[DD-r2SCANH with spin-orbit coupling] orthorhombic NbRhO4 (Imma, No. 74): theoretical energy gap = 1.66 eV
[r2SCAN] trigonal ZnCuScP2 (P-3m1, No. 164): crystallographic density D_x = 4.79 g/cm3, atomisation energy per atom = 4.04 eV atom⁻¹
[r2SCAN] orthorhombic Pt3AgO6 (Cmmm, No. 65): heat of formation = -0.58 eV atom⁻¹
[PET-OMAD-S (machine-learned potential)] rock-salt HfC (Fm-3m), +3% uniaxial strain along [001]: volume per atom = 12.5 Å^3/atom
[WC] cubic NaGe3 (Pm-3m, No. 221) (remark: doubtful): DOS near E_F (about ±0.2 eV) = 0.378 states/eV per atom, ⟨v_F⟩ = 7.305 10⁵ m/s
[PET-MAD-S 1.6 (machine-learned potential)] trigonal AlBNP (P3m1, No. 156), (0001) in-plane biaxial strain of +2.4%: strain energy = 16.24 meV per atom, average in-plane normal stress (+ tensile, − compressive) = 9.039 GPa
[PBEsol] rhombohedral B2PSb (R3m, No. 160), (0001) in-plane biaxial strain of +2%: polycrystalline transverse sound velocity = 4.647 km/s, θ_D from the mean sound velocity = 614.1 K
[r2SCAN] orthorhombic InAcSb2 (Cmcm, No. 63): crystallographic density D_x = 7.22 g/cm3, atomisation energy per atom = 3.57 eV atom⁻¹, DOS at the Fermi level = 0.237 per eV per atom
[rVV10] monoclinic TiS3 (titanium trisulfide) (P21/m, No. 11), sheet, 2-layer-thick film: cleavage energy = 0.43 J/m2
[r2SCAN] Zr2BS (P63/mmc): transport spin polarization (negative if minority spins dominate) = 0.0 %, min. plasma freq. over all directions = 1.67 eV, largest principal value of the plasma frequency tensor = 4.86 eV, electron mean free path–resistivity product λρ_0 = 15.5 10⁻¹⁶ Ω m², resistivity–mean free path product along the most favorable axis = 10.9 10⁻¹⁶ Ω m², ρλ along the worst axis = 93.7 10⁻¹⁶ Ω m²
[PET-OMat-S+D3(BJ) (machine-learned potential)] monoclinic MoW2S5Se (Cm, No. 8): volume per atom = 18.0 Å^3/atom
[PBE] cubic Rh2Ce (Fd-3m, No. 227): net spin moment = 0.00 Bohr magnetons per atom
[r2SCAN+rVV10] monoclinic BiCsSe2 (P21/c, No. 14): net spin moment = 0.00 Bohr magnetons per atom
[PBEsol] trigonal LaScO3 (lanthanum scandate) (P3m1, No. 156), P = 3 GPa: static ε_r = 22.1 [experiment: LaScO3 (Pnma) at ambient pressure: static permittivity 30 (298 K)]
[PBE] cubic Bi4Ni3Th3 (I-43d, No. 220): crystallographic density D_x = 11.92 g/cm3, atomisation energy per atom = 4.98 eV atom⁻¹
[r2SCAN+rVV10 with independent particles and HSE06's gap] hexagonal NbCsS2 (P63/mmc, No. 194): independent-particle electronic dielectric constant = 11.36, spread in the absorption edge across light polarizations = 0.20 eV, photovoltaic efficiency limit for an absorber thickness of 500 nm = 10.1 %, α at λ = 589 nm = 35.72 per μm
[PBEsol] rhombohedral ZnSiN2 (zinc silicon nitride) (R-3m, No. 166), (11-20) in-plane biaxial strain of -1%: c-axis length = 14.73 Å, crystallographic density D_x = 6.004 g/cm3, mean nearest-neighbour distance = 1.964 Å, shortest N nearest-neighbour distance = 1.895 Å, longest center-to-vertex distance in the N coordination polyhedron = 1.916 Å, out-of-plane strain ε_⊥ for the (11-20) orientation = 0.461 %
[r2SCAN] CeIr3B2 (P6/mmm): crystallographic density D_x = 15.04 g/cm3, atomisation energy per atom = 7.04 eV atom⁻¹, DOS at the Fermi level = 0.36 per eV per atom
[PBE+D3] orthorhombic BiCa2O2Br3 (Cmcm, No. 63): volume per atom = 23.6 Å^3/atom
[PBEsol with the coupling to phonons] hexagonal PbAgLu (P63mc, No. 186): linear specific heat coefficient = 1.23 mJ/(mol K²)
[r2SCAN] tetragonal Pt2KB2H (P4/mmm, No. 123): crystallographic density D_x = 8.07 g/cm3, atomisation energy per atom = 4.78 eV atom⁻¹, DOS at the Fermi level = 0.04 per eV per atom
[PBE0@PBE] hexagonal BN (boron nitride) (P-6m2, No. 187), (0001) in-plane biaxial strain of +3%: theoretical energy gap = 6.19 eV [experiment: unstrained BN (P-6m2): optical gap 6.04 eV (deep-UV cryogenic micro-photoluminescence of the exciton)]
[r2SCAN] rhombohedral antimony, P = 1 GPa: theoretical energy gap = 0.00 eV [experiment: Sb (amorphous) at ambient pressure: band gap 0.1 eV]
[PET-OMAD-S (machine-learned potential)] cubic WGe2Ru (Fm-3m, No. 225): Voigt–Reuss–Hill shear modulus = 57.40 GPa, Hill Young's modulus E_H = 158.3 GPa, elastic stiffness constant C11 = 306.5 GPa, elastic stiffness constant C12 = 174.5 GPa, elastic stiffness constant C44 = 52.29 GPa, Hill-averaged Poisson ratio = 0.379
[r2SCAN] orthorhombic OsCr2V3Si2 (Pmm2, No. 25): theoretical energy gap = 0.00 eV
[r2SCAN+rVV10] orthorhombic PaCsF6 (Cmme, No. 67): volume per atom = 19.0 Å^3/atom
[PBE] hexagonal CoSrRbH6 (P63mc, No. 186): crystallographic density D_x = 3.53 g/cm3, decomposition energy (negative if stable) = -58 meV per atom, atomisation energy per atom = 2.67 eV atom⁻¹
[PBEsol] rhombohedral Sc2C (discandium carbide) (R-3m, No. 166): 300 K lattice-scattering resistivity in the basal plane = 28.29 micro-ohm cm, phonon contribution to the c-axis resistivity at 300 K = 179.7 micro-ohm cm, electron-phonon coupling constant λ = 0.201, mean free path l_e of conduction electrons at 300 K = 5.308 nm
[TPSS] orthorhombic WTi3Si4 (Pmmm, No. 47): DOS near E_F (about ±0.2 eV) = 0.532 states/eV per atom
[r2SCAN] CsLiAl2Sb2 (P3m1): hole effective mass in the heaviest direction = 1.04 m_0, m*_DOS,h = 0.81 m_0, separation ΔE between the top valence band and the next lower band at the hole band edge = 0.87 eV, minimum energy spacing between the highest and second-highest valence bands near the band edge = 0.76 eV
[PBE] cubic RbAlO2 (rubidium aluminate) (Fd-3m, No. 227): net spin moment = 0.00 Bohr magnetons per atom
[LDA] tetragonal Ni3V (I4/mmm, No. 139), constrained to the NbNi3 lattice: DOS near E_F (about ±0.2 eV) = 0.724 states/eV per atom, ⟨v_F⟩ = 2.578 10⁵ m/s, largest local spin magnetic moment μ_spin = 0.000 Bohr magnetons